Calculated properties

## CaRhC (P42/mmc)
GGA-PBEsol results
formation energy per atom: 0.00 eV per atom

## NaCl (100)/GdScO₃ (001) heterojunction, lattice match 2
r2SCAN+rVV10 with HSE06 band edges results
remark: 4f levels left out
valence band offset ΔEv (positive if lower in GdScO₃): -1.97 eV
conduction band offset ΔEc (positive if lower in GdScO₃): -1.56 eV

## LaInBi3 (P21/m)
r2SCAN+rVV10 results
number of 5p electrons per indium atom in filled states: 1.5
number of 6s electrons per bismuth atom in filled states: 1.8
band center ε_6s − EF of occupied Bi states: -10.82 eV
number of 6p electrons per bismuth atom in filled states: 3.2
band center ε_6p − EF of occupied Bi states: -2.49 eV

## BeAg₂SiSe₄ (I4̄), antisite Si on the Se sublattice, Δμ at the growth limit of lowest defect ΔHf
r2SCAN with HSE06 band edges results
remark: further charges may be stable
formation energy in the +2 charge state with the Fermi level at the valence band maximum: 3.10 eV
formation energy in the 0 charge state with the Fermi level at the valence band maximum: 2.92 eV
formation energy in the -1 charge state with the Fermi level at the valence band maximum: 4.23 eV
formation energy in the -2 charge state with the Fermi level at the valence band maximum: 6.65 eV

## RhNi₃Sr₂Sb₄ (P4̄m2)
r²SCAN results
calculated energy band gap: 0.00 eV

## ZnV2O6 (Pbcn), Ni on Zn's site, in the growth that favours it most
r2SCAN with HSE06 band edges results
formation energy in the +2 charge state with the Fermi level at the valence band maximum: -1.93 eV
formation energy in the +1 charge state with the Fermi level at the valence band maximum: -1.05 eV
formation energy in the 0 charge state with the Fermi level at the valence band maximum: -0.02 eV

## La₅Sb₄S (Immm)
r2SCAN+rVV10 results
calculated energy band gap: 0.00 eV

## C₁₈H₉F₄NO₂ (P1̄)
r2SCAN+rVV10 results
volume per atom: 10.1 Å3/atom

## SiSe₂ (P2₁/c), Se vacancy, 4e Wyckoff site, (x, y, z) = (0.49, 0.19, 0.73)
DD-RSH-CAM results
charge-state transition level (+2/0) referenced to the VBM: 0.62 eV
charge-state transition level (+2/0) under the CBM: 3.25 eV
charge-state transition level (0/-1) referenced to the VBM: 3.26 eV
charge-state transition level (0/-1) under the CBM: 0.61 eV
charge-state transition level (-1/-2) referenced to the VBM: 3.57 eV
charge-state transition level (-1/-2) under the CBM: 0.30 eV

## Ni6Cu7Al (Amm2)
GGA-PBEsol results
formation energy per atom: -0.04 eV per atom

## Ga4Al3N4As3 (Imm2)
GGA-PBEsol results
lowest ω_opt(Γ) (< 0 if imaginary): 48.72 1/cm

## BaSbAsO₆ (P312), neutral As interstitial, 27 atoms/cell
HSE results
calculated largest energy gap near the Fermi level: 3.339 eV
calculated occupied-unoccupied gap: 0.000 eV

## SiC₂N₄ (111) grown on Sc₂O₂S (0001)
r2SCAN+rVV10 results
shortest interfacial contact distance: 1.64 Å

## Cu₂CeSi(131) surface (Cmcm)
RPBE results
RPBE adsorption energy of H: -0.55 eV

## C₁₂H₁₂N₆O₂ (P2₁/c)
r2SCAN+SOC results
VB spin splitting: 0.00 meV
valence-band spin-splitting strength αv: 0.00 eV Å
spin-orbit-induced spin splitting in the conduction band: 0.00 meV
linear spin-splitting coefficient of the conduction band: 0.00 eV Å

## InKS₂ (R3̄m)
WC results
volume per atom: 23.9 Å3/atom
experiment: InKS2 (C2/c): volume = 27.91 Å³/atom (diffraction)